Computed values

In the lab, Ag2WO4 (Fd-3m) shows a = 9.35 Å (powder). Calculations on gamma-Ag2WO4 [Fd-3m] with PBE+D3 (remark: D3 may have made this false) yield a unit-cell parameter a of 9.375 Å.
Calculations on LiRhF4 [#65] with hybrid DFT (HSE06) yield a unit-cell parameter a of 6.456 Å, a b of 7.044 Å, a unit-cell edge length c of 3.040 Å, a mass density of 4.465 g/cm3, a mean NN distance of 1.970 Å and a shortest F–neighbor distance in the first coordination shell of 1.954 Å.